{"formula": "Mn4CoIrSi2 (manganese cobalt iridium silicide)", "sg": "P-4m2, No. 115", "xc": "r²SCAN", "cell volume per atom [Å^3/atom]": 12.0}
{"formula": "HgS (mercuric sulfide)", "sg": "P42/mnm, No. 136", "xc": "r²SCAN", "cell volume per atom [Å^3/atom]": 27.3, "experimental value": "HgS (F-43m): volume = 25.05 Å³/atom (diffraction)"}
{"formula": "NiB", "sg": "Cmcm", "xc": "GGA-PBEsol", "cell volume per atom [Å^3/atom]": 7.8, "experimental value": "volume = 8.02 Å³/atom (diffraction)"}
{"formula": "intermetallic SrCa2LaNi", "sg": "P4/mmm, No. 123", "case": "-1.5% biaxial strain in the (100) plane", "xc": "GGA-PBEsol", "cell volume per atom [Å^3/atom]": 34.0}
{"formula": "UPuO4 (uranium plutonium oxide)", "sg": "R-3m, No. 166", "xc": "r²SCAN+U", "cell volume per atom [Å^3/atom]": 13.4}
{"formula": "HgZn5Se2Te4", "sg": "P3m1", "xc": "r²SCAN", "cell volume per atom [Å^3/atom]": 27.7}
{"formula": "Tb4Zn5Ge6 (terbium zinc germanide)", "sg": "Cmc21, No. 36", "xc": "r²SCAN", "cell volume per atom [Å^3/atom]": 20.3}
{"formula": "intermetallic PdNiInSn", "sg": "P4mm, No. 99", "xc": "SOGGA", "cell volume per atom [Å^3/atom]": 17.0}